DFT results

Crystal & Space group & Method & Bulk modulus B0 [GPa] & measured \\
\hline
Hf26Ta2Mo4C19N13 & P4/mmm & r2SCAN & 263 & - \\
Ga₂Co₃Nb₂ & #160 & r2SCAN & 187 & - \\
AlTh₄Ge & #97 & r2SCAN+rVV10 & 75 & - \\
AlMn₃Nb₂ & #194 & r2SCAN & 113 & - \\
ScLa₃S₆ & #148 & r2SCAN+rVV10 & 63 & - \\
Mg5VRh6 & Cmmm & r2SCAN & 141 & - \\
Zn₃LaO₄ & #223 & HSE06 & 139 & - \\
CrCu₂S₄ & #121 & r2SCAN+rVV10 & 35 & - \\
TiNa₈P₄ & #227 & r2SCAN & 30 & - \\
cubic scandium oxide & - & HSE06 & 183 & bulk modulus = 189 GPa (powder, equation of state) \\
LaY2RhPd2Sn3 & Amm2 & r2SCAN & 101 & - \\
Cu₂Al₅Ru & #187 & PET-OMat-S (machine-learned potential) & 103 & - \\
Zr3TlC2S2 & R-3m & r2SCAN & 95 & - \\
Ga₂VTi₃ & #164 & r2SCAN & 125 & - \\
Fe₂K₉S₇ & #198 & r2SCAN+rVV10 & 26 & - \\
Al₃HoC₃ & #194 & r2SCAN & 170 & - \\